Crystal; Symmetry; Case; Theory; Result; experiment
C2H4N3S2Br; P-1; -; r2SCAN+D4; calculated minimum vertical gap between the valence and conduction bands 2.81 eV; -
Mn2TiO4(OH)2; C2/m; -; r2SCAN+U; calculated E_gap 1.4 eV; -
Pr2SiO4(CN2); P-1; -; r2SCAN, of the electrons alone, at long wavelengths; "birefringence Δn 0.266; real part of the refractive index 1.945"; -
1T-PtTe2; -; -; r2SCAN, from the Fermi surface; average plasma frequency 4.43 eV; plasma energy 3.43 eV (in the basal plane, at 10 K, from infrared reflectivity, on a single crystal)
LiAlH; P4/mmm; -; r2SCAN+rVV10; "signed spin polarisation of the current (majority +, minority −) 0.0 %; RMS Fermi velocity v_F,rms 9.86 10⁵ m/s; ω_p,min over all directions 1.52 eV; resistivity × mean free path (ρλ) 13.7 10⁻¹⁶ Ω m²; best-axis resistivity scaling figure of merit ρ_0 × λ 9.4 10⁻¹⁶ Ω m²; worst-axis ρλ product 142.3 10⁻¹⁶ Ω m²"; -
TaNb2S6; P-31m; -; r2SCAN+rVV10; "ρ_calc 5.30 g cm⁻³; energy relative to competing phases 32 meV per atom; cohesive energy 5.67 eV atom⁻¹; electronic density of states at the Fermi level N(E_F) 0.61 per eV per atom"; -
(HF)(NF3); P21; -; BSE on r2SCAN; "linear dichroism at the N 1s absorption edge 11.109 Mb; energy of the first N K-edge peak below the conduction band minimum (BSE) 9.1 eV"; -
Li2SrAs2; P21/m; -; r2SCAN+rVV10; "ρ_calc 4.12 g cm⁻³; energy relative to competing phases 50 meV per atom; cohesive energy 3.21 eV atom⁻¹; electronic density of states at the Fermi level N(E_F) 0.19 per eV per atom"; -
zincite (ZnO); -; (10-10) surface, thickness t = 8.5 Å; HSE06@PBE; calculated E_gap 2.6 eV; bulk ZnO (wurtzite, P63mc): band gap 3.44 eV (direct, low temperature)
BaCu5Ge3; Cmcm; -; r2SCAN; "ρ_calc 7.30 g cm⁻³; energy relative to competing phases 25 meV per atom; cohesive energy 3.89 eV atom⁻¹; electronic density of states at the Fermi level N(E_F) 0.33 per eV per atom"; -
BaMgSnS4; I-4; -; PBE; cell volume per atom 29 Å³/atom; -
Zr3N4; P4/mmm; -; r2SCAN; "ρ_calc 5.87 g cm⁻³; energy relative to competing phases 249 meV per atom; electronic density of states at the Fermi level N(E_F) 0.24 per eV per atom"; Zr3N4 (cubic (c-Zr3N4), I-43d): density 7.15 g/cm³